Compound, Symmetry, Functional, Result, observed
ThAuPb, F-43m, DFT-r2SCAN, density ρ 12.36 g/cc; energy above the lowest-energy combination of other phases 75 meV per atom; E_coh per atom 4.61 eV/atom; total DOS at the Fermi energy 0.76 per eV per atom, -
Cs₂Hg₃In₃, P-6m2, DFT-r2SCAN, density ρ 6.33 g/cc; energy above the lowest-energy combination of other phases 79 meV per atom; E_coh per atom 1.44 eV/atom; total DOS at the Fermi energy 0.30 per eV per atom, -
Ga3As2Sb, I-4m2, r2SCAN+D3(BJ), formation energy -0.34 eV/atom, -
LaNi₃B, Imma, DFT-r2SCAN, shear modulus 51 GPa; E-modulus 135 GPa, -
NpRhIn₅, P4/mmm, DFT-r2SCAN, max. atomic moment 3.83 μB; magnetization 0.00 T; magnitude of the spin polarisation P at the Fermi energy 0.0 %, -
La3MgON3, R3m, DFT-r2SCAN, total magnetic moment per atom 0.00 μB per atom, -
wurtzite GaN, P6₃mc, GFN1-xTB (tight binding), cell volume per atom 13.0 Å^3/atom, volume = 11.52 Å³/atom (diffraction)
Ag₂Ga₃, P-3m1, SCAN, cell volume per atom 18.3 Å^3/atom, -